Simulation summary

Within r2SCAN, CoBO3 (R-3c) (temperature: 300) is found to have a κL along c at room temperature (r2SCAN-BTE) of 64.60 W/mK.
Within r2SCAN, SrCa2Pd2 (P4/mbm) is found to have an interband part of Im ε(ω) at a photon energy of 0.5 eV of 62, an interband part of Im ε(ω) at a photon energy of 0.75 eV of 32, an interband part of Im ε(ω) at a photon energy of 1 eV of 36, an interband part of Im ε(ω) at a photon energy of 1.25 eV of 36, an interband part of Im ε(ω) at a photon energy of 1.5 eV of 22 and an interband part of Im ε(ω) at a photon energy of 2 eV of 10.
Within r2SCAN, ZnPt₆Ta (P4/mmm) is found to have an optical reflectivity R at 450 nm of 66 %, an optical reflectivity R at 550 nm of 58 %, an optical reflectivity R at 633 nm of 56 % and an optical reflectivity R at 650 nm of 56 %.
Within HSE06+BSE, anatase TiO2 (I41/amd) (+1.5% uniaxial strain along [110], other dimensions held) is found to have a lowest direct exciton binding energy of 0.364 eV, an energy of the lowest optically active exciton of 3.532 eV and a 589 nm refractive index with excitonic contributions included of 2.591. As measured, TiO2 (I41/amd) has an exciton binding of 0.18 eV (for the direct exciton, relative to the direct gap, at 20 K, by photoemission and ellipsometry, on an n-doped single crystal). As measured, unstrained TiO2 (anatase, I41/amd) has a refractive index of 2.5 (visible light, approximate average value).
AlIn₄Mg₃Sr₂ (P-4m2) was studied in r2SCAN, where its elastic stiffness constant C11 equals 65.3 GPa, its elastic stiffness constant C12 equals 24.7 GPa, its elastic stiffness constant C13 equals 29.7 GPa, its elastic stiffness constant C33 equals 68.9 GPa, its elastic stiffness constant C44 equals 24.3 GPa and its elastic stiffness constant C66 equals 27.8 GPa.
Within r2SCAN+rVV10 and r2SCAN, Ba2SiS4 (Pnma) is found to have a dimensionless Fröhlich coupling strength for electrons of 3.13, an e⁻ polaron binding energy of 78 meV and a mean longitudinal optical phonon energy of 24 meV.
Within r2SCAN, Zn₆RuMg₂ (C2/m) is found to have an optical reflectivity R at 450 nm of 63 %, an optical reflectivity R at 550 nm of 59 %, an optical reflectivity R at 633 nm of 62 % and an optical reflectivity R at 650 nm of 62 %.
Within r2SCAN+U, BaNiCr2O8 (R-3) is found to have a √⟨u_c²⟩ of O at 298 K of 0.110 Å and a r.m.s. amplitude of thermal vibration of O transverse to the c-axis at T = 298 K of 0.100 Å.